1. BiTeCl (P63mc): r2SCAN energy of formation -0.7 eV per atom [experiment: formation enthalpy = -165.2 kJ/mol (298 K, from decomposition vapour pressure data)]
2. Ti2Mn3Ge (No. 194), (11-20) facet: r2SCAN work function 4.0 eV
3. SrTiPt (No. 129): r2SCAN absorption of a small sphere in water (400 to 700 nm) 21 μm²/μm³, absorption of a small sphere in water (700 to 1350 nm) 6.8 μm²/μm³
4. ZnSnSb2 (No. 155): r2SCAN calculated band gap 0.0 eV [experiment: ZnSnSb2 (chalcopyrite, I-42d): band gap = 0.4 eV]
5. V5CrMn4 (P4/mmm): r2SCAN bulk modulus 98 GPa
6. β-Ga2O3, Zr_Ga-S_O: HSE06 (remark: S_O–Zr_Ga(+5) may not be converged; the host may rearrange around S_O–Zr_Ga(+5)) net spin moment (charge +5) 0 μB
7. ScAu2Zn2Ga2 (R-3m): r2SCAN electrons per atom (filled shells, Sc 3d) 2.1, band centre from the Fermi level (filled shells, Sc 3d) -2.35 eV, electrons per atom (filled shells, Au 5d) 9.6, band centre from the Fermi level (filled shells, Au 5d) -5.60 eV, electrons per atom (filled shells, Zn 3d) 10, band centre from the Fermi level (filled shells, Zn 3d) -7.61 eV
8. Sc2Sb3Te (P4mm), (001) surface: r2SCAN surface energy 0.4 J/m²
9. Sc3Al (P63/mmc): r2SCAN field gradient Vzz (Sc) -0.57 ×10²¹ V/m², field gradient's asymmetry (Sc) 0.64, quadrupole coupling size (Sc) 3.03 MHz, highest NQR line (Sc) 0.622 MHz, field gradient Vzz (Al) -0.01 ×10²¹ V/m²
10. α-FeSO4: r2SCAN+U nearest neighbours (S–O) 1.46 Å, nearest neighbours (Fe–O) 2.05 Å
11. Li2Mg5H12 (No. 12): r2SCAN shifted to the HSE06 gap refractive index at long wavelengths 1.93, electronic permittivity 3.74, refractive index at 589 nm 2.00, birefringence at long wavelengths 0.033, birefringence at 589 nm 0.039, Abbe number 21
12. Li3AuBi (No. 11): r2SCAN density 7.70 g/cm³, energy above competing phases 20 meV/atom, cohesive energy 2.62 eV/atom, states at Fermi level 0.21 per eV per atom